TiRuRhAl in F-43m was studied in HSE06 hybrid DFT, where its calculated electronic band gap equals 0.48 eV.

Within evGW0@r2SCAN, Ca2V2O7 in C2/m is found to have a calculated electronic band gap of 6.18 eV. In experiments on Ca2V2O7 (P-1), the band gap is 2.67 eV (powder, UV-visible absorption edge).

Na3PaF8 in Pm-3m was studied in HSE06 hybrid DFT, where its calculated electronic band gap equals 6.62 eV.

Within DD-r2SCANH with spin-orbit coupling, GaO (gallium monoxide) in #44 is found to have a calculated electronic band gap of 3.82 eV.